Computed values

Compound  Symmetry  Case  Method  Remark  Volume per atom [Å³/atom]  observed
C15H13ClN2S  P-1, no. 2  -  r2SCAN+rVV10  -  10  -
C15H13F2NO4  P-1, no. 2  -  r2SCAN+rVV10  -  9  -
CaHgO2  R-3m, no. 166  -  r²SCAN  -  17  -
Y6PdTe2  P-62m  -  r2SCAN+rVV10  -  27  -
LiCrBO3(OH)  Cc  -  r2SCAN+U  -  8  -
NaMnVO4  Pnma, no. 62  -  r2SCAN+U  -  12  volume = 12.49 Å³/atom (293 K, diffraction)
AlRuO3  P21212, no. 18  -  r²SCAN  -  9  -
AgAuSb4  P2/m, no. 10  -  r2SCAN+rVV10  -  25  -
zincblende Si0.5Ge0.5  -  -0.5% uniaxial strain along [110]  MACE-MPA-0 (machine-learned potential)  -  22  -
VPd7  I4/mmm  -  r²SCAN  -  15  -
Ca2Ru4Ge2AsP  Amm2, no. 38  -  PBEsol  -  17  -
Cd2Sn2BiAs3  C2, no. 5  -  PBEsol  -  30  -
RuSiTe4  Pca21, no. 29  2 + 2 superlattice  r²SCAN  -  25  -
Hf6CN5  C2/m, no. 12  -1.6% uniaxial strain along [010]  MACE-MPA-0 (machine-learned potential)  -  12  -
CsSnO6I  P312, no. 149  -  mBEEF  -  19  -
Sc2AuZn2  Cm, no. 8  -  r²SCAN  -  18  -
InGa2P3  I-4m2, no. 119  -  HSE06  -  22  -
IrGe  Pnma, no. 62  -  r²SCAN  -  16  volume = 15.37 Å³/atom (diffraction)
TaSiC2  Pmm2  -  r2SCAN+rVV10  -  12  -
Cs3TlCd2Br8  P-3m1, no. 164  -  r2SCAN+rVV10  -  40  -
Ni4ZnN  C2/c  -  r²SCAN  -  10  -
Ti2CTe2  P-3m1, no. 164  -  r2SCAN+rVV10  -  19  -
CaWMnP2  I-4m2, no. 119  +2% uniaxial strain along [100]  r²SCAN  doubtful  18  -
Sc3Zr3PdTe2  P-62m, no. 189  -  r²SCAN  -  22  -